monoclinic YCuO₂ (C2/m) | r2SCAN+U | crystallographic density D_x 4.66 g/cm3 | decomposition energy (negative if stable) 47 meV/atom
tetragonal Sc₂Pd₂Au (P4/mbm) | r²SCAN | magnitude of the Pd quadrupole coupling constant 171 MHz | position of the highest-frequency peak in the palladium NQR spectrum 48.7 MHz
cubic C(111) deposited on rhombohedral CrGeTe₃(0001) | r2SCAN+rVV10 | d_min (film–substrate) 2.11 Å
orthorhombic potassium aluminate | r²SCAN | V/N 14.2 A^3/atom [expt.: volume 14.35 Å³/atom (diffraction)]
cubic MgPdBi (F-43m) | r2SCAN+rVV10 | K_0 81 GPa
NbWMo2 (F-43m) | r²SCAN | reflectance (λ = 450 nm) 60 % | reflectance (λ = 550 nm) 58 % | reflectance (λ = 633 nm) 60 % | reflectance (λ = 650 nm) 61 %
Cr2CoIr9 (P4/mmm) | r²SCAN | mean Bader atomic volume of chromium 8.7 Å3 | mean Bader atomic volume of cobalt 9.4 Å3 | mean Bader atomic volume of iridium 15.3 Å3
cubic Al₄Sb₃As (P-43m), hole transport | r2SCAN + spin-orbit coupling (remark: The undoped crystal's own electrons and holes change the coefficient by 10 μV/K or more up to 10¹⁸ per cm³ at 900 K, and the second set's often at heavier doping and lower temperature too. Those values hang on the gap, and on giving electrons and holes the same relaxation time. r2SCAN usually makes a gap too narrow. HSE06 gives these bands a gap of 1.23 eV) | absolute Seebeck coefficient S(T = 600 K) at doping level N = 1e+18 cm⁻³ 546 uV/K | absolute Seebeck coefficient S(T = 600 K) at doping level N = 1e+19 cm⁻³ 350 uV/K | absolute Seebeck coefficient S(T = 600 K) at doping level N = 1e+20 cm⁻³ 173 uV/K | absolute Seebeck coefficient S(T = 600 K) at doping level N = 1e+21 cm⁻³ 67 uV/K